Simulation summary

r2SCAN+rVV10 gives 1T-PdS2 a density of 5.38 g/cm³, an energy above competing phases of 93 meV/atom, a cohesive energy of 3.78 eV/atom and a states at Fermi level of 0.26 per eV per atom. Measurements on PdS2 (orthorhombic, Pbca) find a density of 4.71 g/cm³.
DFT-PBEsol predicts that In (space group R-3m, no. 166) has a density of 7.328 g/cm³, a mean distance to the nearest neighbour of 3.159 Å, a lattice constant a of 3.528 Å, a lattice constant c of 7.243 Å and a mean distance from the In site to its 6 nearest neighbours of 3.159 Å. Experiment gives In (face-centred tetragonal, I4/mmm) a density of 7.31 g/cm³ (293 K).
PET-OMat-S (machine-learned potential) predicts that AlCuY (space group P-62m, no. 189) has a formation energy of -0.46 eV/atom.
VASP (PBEsol) gives AlSb:Si,Te with 10% AlAs ([Si] = 10^19.78 cm⁻³, [Te] = 10^19.5 cm⁻³, growth temperature 900 °C, anion share 0) a log10 of the holes per cm³ of 19.45, a log10 of the solubility per cm³ of 19.94 and a supersaturation of -0.0938 eV.
DFT-r2SCAN predicts that Ni2NdSb2 (space group Pnma, no. 62) (non-spin-polarized) has a volume of 19.8 Å³/atom.
DD-RSH-CAM with spin-orbit coupling gives Ag3PS4 (space group I-42m, no. 121) a calculated excess of the least direct gap over the band gap by DD-RSH-CAM of 0.33 eV.
DFT-r2SCAN gives NbNa3Cs4As4 (space group P-42m, no. 111) a volume of 33.7 Å³/atom.
DFT-PBEsol gives NbFeSb (space group F-43m) a longitudinal speed of sound in a polycrystal of 5.843 km/s, a transverse speed of sound in a polycrystal of 3.150 km/s and an elastic Debye temperature of 407.1 K. In the lab, NbFeSb (F-43m) shows a Debye temperature of 375 K (polycrystal, calorimetric, C/T vs T² fit below 11 K).
DFT-r2SCAN predicts that BeZn2Te3 (space group Imm2, no. 44) has a density-of-states mass of the electrons of 1.533 mₑ, an electron mass in the lightest direction of 0.28 mₑ, an electron mass in the heaviest direction of 0.38 mₑ, an electrons' distance to the next band at their edge of 1.96 eV, a density-of-states mass of the holes of 0.68 mₑ and a hole mass in the lightest direction of 0.216 mₑ.
DFT-HSE06 predicts that HfCl2 (space group R3m) has a calculated band gap of 1.42 eV.
DFT-r2SCAN predicts that HfMnO3 (space group Pnma, no. 62) has a formation energy of -2.98 eV/atom.
DFT-PBEsol predicts that BInN2 (space group I-42d, no. 122) (remark: doubtful) has a hole mass (harmonic mean over directions) of 0.876 m_e.